{"formula": "rock-salt ZnO", "case": "under 6 GPa", "xc": "PBEsol", "average linear thermal expansion coefficient at 300 K [10⁻⁶/K]": 11.06, "macroscopic Grüneisen parameter at 300 K": 1.918, "constant-pressure heat capacity at 300 K [J/(mol K)]": 43.20, "S at 298.15 K [J/(mol K)]": 45.72, "experimental value": "ZnO (Fm-3m): linear thermal expansion coefficient 15.9 10⁻⁶/K (nanostructure, 298 K, X-ray powder diffraction); ZnO (P63mc) at ambient pressure: Grüneisen parameter 0.64 (298 K); ZnO (hexagonal, P63mc) at ambient pressure: heat capacity 40.2 J/(mol K) (single crystal); ZnO (zincite, P63mc) at ambient pressure: standard entropy 43.64 J/(mol K) (298 K)"}
{"formula": "AlSb", "sg": "F-43m", "xc": "PBEsol", "average linear thermal expansion coefficient at 300 K [10⁻⁶/K]": 3.949, "macroscopic Grüneisen parameter at 300 K": 0.495, "constant-pressure heat capacity at 300 K [J/(mol K)]": 45.64, "S at 298.15 K [J/(mol K)]": 66.56, "experimental value": "linear thermal expansion coefficient 3.7 10⁻⁶/K (zincblende, 300 K), Grüneisen parameter 0.6 (high-temperature value, thermal expansion), heat capacity 11.07 cal/(mol K) (298 K), standard entropy 63 J/(mol K) (zincblende, 298 K)"}